Values from experiment

Mn4Al11 (P-1, 15 atoms per cell, diffraction) by measurement -> volume of the unit cell 216.8 Å³
La2Zr2O7 (pyrochlore, Fd-3m, 88 atoms per cell, single crystal, X-ray diffraction) by measurement -> volume of the unit cell 1255 Å³
Mn5PbS6O24 (P-3, Z = 3, diffraction) by measurement -> volume of the unit cell 1367 Å³
NaMgF3 (Pnma, Z = 4, 225 K, diffraction) by measurement -> volume of the unit cell 224.6 Å³
C5H14ClNOS (P-1, Z = 2, 296 K, diffraction) by measurement -> volume of the unit cell 437.6 Å³
K2NiF6 (cubic, Fm-3m, 36 atoms per cell) by measurement -> volume of the unit cell 533.4 Å³
Li3Sb (Fm-3m, 16 atoms per cell, powder X-ray diffraction) by measurement -> volume of the unit cell 286.8 Å³
K2MnH2OF5 (P21/m, 22 atoms per cell, diffraction) by measurement -> volume of the unit cell 297.3 Å³